formula  space group  case  expt.  theory  result
Ni2NbTa  No. 123  -  -  LDA  density of states within about 0.2 eV of the Fermi energy 0.867 states/eV per atom
NiCo2Mo3Si3  No. 156  -  -  r2SCAN  density of states within about 0.2 eV of the Fermi energy 0.533 states/eV per atom; Hill-averaged shear modulus GH 39.30 GPa; VRH Young's modulus 110.8 GPa; C11 255.5 GPa; C12 192.1 GPa; C13 158.8 GPa
In3BiS2Te4  No. 160  lattice fixed to that of BiSc3S2Te4  -  rVV10  density of states within about 0.2 eV of the Fermi energy 0.263 states/eV per atom
cubic Laves phase Ni2La  -  -  -  BLYP  density of states within about 0.2 eV of the Fermi energy 0.596 states/eV per atom
InAu2Zr3  No. 123  -  -  OFR2  density of states within about 0.2 eV of the Fermi energy 0.871 states/eV per atom
ZrAl3-type Pd3Mn  -  +2% isotropic strain within the (100) plane  unstrained Pd3Mn (I4/mmm): ordered moment 4 μB (powder, for Mn, neutron diffraction)  r2SCAN  density of states within about 0.2 eV of the Fermi energy 0.708 states/eV per atom; spin polarisation near the Fermi level -26.57 %; maximum local spin moment 4.198 μB; strain-induced change in total energy 4.783 meV per atom; direction-averaged in-plane stress σip (positive for tension) 2.415 GPa
HfCoAl2  -  (001) film, about 13 Å thick (on the ordered crystal's own axes), with In for the outermost Al  -  HISS  density of states within about 0.2 eV of the Fermi energy 0.230 states/eV per atom
AuCoTi4  No. 123  -  -  PBEsol  density of states within about 0.2 eV of the Fermi energy 0.651 states/eV per atom; spin polarisation near the Fermi level -3.85 %; maximum local spin moment 0.442 μB; magnetocrystalline anisotropy energy (positive for an easy axis) -0.001 meV per atom; magnetocrystalline anisotropy energy per unit volume (positive values favor an easy axis) -0.011 MJ/m³; orbital contribution to the magnetic moment of the most magnetic element 0.016 μB
PbInNa2  No. 216  lattice fixed to that of Na2CdPb  -  LDA  density of states within about 0.2 eV of the Fermi energy 0.545 states/eV per atom; avg. Fermi velocity vF 7.149 10⁵ m/s
ScMg4Ca3(110)  No. 123  film thickness 8.0 Å  -  HSE06  density of states within about 0.2 eV of the Fermi energy 0.842 states/eV per atom
ZrPt7  Fm-3m  -  -  HSE12+SOC  density of states within about 0.2 eV of the Fermi energy 0.622 states/eV per atom
β-Sn  No. 141  -  -  LDA  density of states within about 0.2 eV of the Fermi energy 0.488 states/eV per atom; avg. Fermi velocity vF 12.38 10⁵ m/s; orientationally averaged unscreened plasma frequency 9.223 eV; ħω_p,ab 9.505 eV; Drude ħω_p (c-axis component) 8.630 eV; product of resistivity and electron mean free path, averaged over directions 8.249 10⁻¹⁶ Ω m²